r²SCAN run on hexagonal AgAuO4Y2 in P-6m2 finished: average vibrational frequency of the silver atoms = 101 1/cm, average vibrational frequency of the yttrium atoms = 179 1/cm, average vibrational frequency of the gold atoms = 87 1/cm, average vibrational frequency of the oxygen atoms = 423 1/cm
r²SCAN+rVV10 run on rhombohedral Cl6Na2SbTl in R3 finished: effective mass of conduction electrons within the a–b plane = 2.5 m_0, electron effective mass along c = 2.7 m_0
r²SCAN run on Ni3Au/amorphous SiO2 stack (remark: a learned potential made the glass) finished: eWF = 4.527 eV, work function of the metal surface exposed by separating the interface = 4.777 eV, W_sep (unrelaxed) = 0.309 J m⁻²
r²SCAN run on cubic Co3Mn4Pt in Im-3m finished: calculated electronic band gap = 0.00 eV
r²SCAN run on tetragonal AlAu2BaMg in I-4m2 finished: barium electric field gradient (Vzz) = 2.84 ×10²¹ V/m², Ba-site field-gradient asymmetry parameter = 0.00, Ba NQCC (absolute value) = 16.2 MHz, max. NQR freq. (Ba) = 8.10 MHz, magnesium electric field gradient (Vzz) = 0.77 ×10²¹ V/m², Mg-site field-gradient asymmetry parameter = 0.00
r²SCAN run on La6IrGa2 in Amm2 finished: spectral width of the indefinite-permittivity range = 0.00 eV, average interband ε₂ between 800 and 2500 nm = 50
r²SCAN+U run on tetragonal AsCrO6Zn in P42nm finished: calculated smallest direct gap = 0.31 eV
r²SCAN+U run on tetragonal CaO6TaW in P42nm finished: calcium electric field gradient (Vzz) = -4.22 ×10²¹ V/m², Ca-site field-gradient asymmetry parameter = 0.42, Ca NQCC (absolute value) = 4.16 MHz, max. NQR freq. (Ca) = 0.876 MHz, tantalum electric field gradient (Vzz) = -26.9 ×10²¹ V/m², Ta-site field-gradient asymmetry parameter = 0.70
optB88-vdW run on Cs2H2FI3 in Fmm2 finished: atomic volume = 35.3 A^3/atom
r²SCAN+rVV10 run on Pm-3m SrMg(111) on P63/mmc Ti2AlC(0001) finished: ideal work of separation (W_sep) = 2.24 J m⁻², smallest cross-interface atomic separation = 2.96 Å, work function of SrMg minus that of Ti2AlC = -1.84 eV
r²SCAN+rVV10 run on CrIr3 in P63/mmc, neutral Ir vacancy, 24-atom cell finished: mean density of states in a window of roughly ±0.4 eV centred on EF = 0.788 states/eV per atom, spin polarization near EF = 26.34 %, total magnetic moment per cell = 7.923 Bohr magnetons, highest spin moment of any atom = 2.454 Bohr magnetons
r²SCAN+rVV10 run on OsAs2(010)/tetragonal GeO2(101) stack finished: smallest cross-interface atomic separation = 1.81 Å
r²SCAN run on tetragonal Al2GaLaPt in I4mm finished: lanthanum electric field gradient (Vzz) = 8.11 ×10²¹ V/m², La-site field-gradient asymmetry parameter = 0.00, La NQCC (absolute value) = 40.4 MHz, max. NQR freq. (La) = 8.65 MHz, gallium electric field gradient (Vzz) = -0.76 ×10²¹ V/m², Ga-site field-gradient asymmetry parameter = 0.00
PET-OMat (a learned potential that was trained on PBE), at its own relaxed structure and not DFT's run on strontianite (SrCO3) in Pnma finished: formation enthalpy = -2.28 eV per atom; vs measured: formation enthalpy -1220.1 kJ/mol (298 K)
r²SCAN+rVV10 run on orthorhombic rubidium tetrathiomolybdate in Pnma finished: Rb root mean square displacement (1D RMSD) at 298 K = 0.164 Å, Mo root mean square displacement (1D RMSD) at 298 K = 0.122 Å, S root mean square displacement (1D RMSD) at 298 K = 0.166 Å
r²SCAN+U run on beta-chromium arsenate finished: elastic stiffness constant C44 = 91.4 GPa, elastic stiffness constant C55 = 37.7 GPa, elastic stiffness constant C66 = 97.8 GPa
MACE-MPA-0 (machine-learned potential) run on monoclinic Co8Ir5Rh in C2 finished: atomic volume = 12.7 A^3/atom
r²SCAN run on monoclinic Ca4MgRu in C2/c finished: magnetization M = 0.00 μ_B/atom
HSE06 with spin–orbit coupling run on orthorhombic lead palladium oxide in Imma, p-type carriers finished: (S²σ/τ)_max at T = 900 K subject to abs(S) ≥ 100 μV/K = 13 ×10¹⁰ W/(m K² s)
GGA-PBEsol run on rhombohedral Nb4Ru in R-3m finished: elastic tensor component C33 = 304.8 GPa, elastic tensor component C44 = 95.80 GPa, frequency of the highest optical mode at Γ in the computed cell = 243.7 1/cm, ν_VRH = 0.332, vL (polycrystal) = 5.841 km s⁻¹, polycrystalline transverse sound velocity = 2.929 km s⁻¹
MS2 run on stibnite Sb2S3 in Pnma finished: compression modulus = 24 GPa; vs measured: bulk modulus 27.2 GPa (300 K, synchrotron powder XRD)
r²SCAN run on hexagonal Ga3Hf3Ta2 in P63/mcm (remark: metallic, and in good metals electrons carry most of the heat) finished: B/G = 1.57, vl = 4.77 km s⁻¹, speed of sound (transverse waves) = 2.80 km s⁻¹, Debye sound velocity vD = 3.10 km s⁻¹, TD = 351 K, minimum lattice thermal conductivity = 0.83 W m⁻¹ K⁻¹
r²SCAN run on MgZnHfO4 in Imma finished: conduction-band effective mass = 0.39 m_0
r²SCAN run on orthorhombic Ba2O5Sc2 in Pbam finished: hole effective mass along the c axis = 2.7 m_0, hole mass along the a-axis = 6.0 m_0, effective hole mass parallel to b = 26 m_0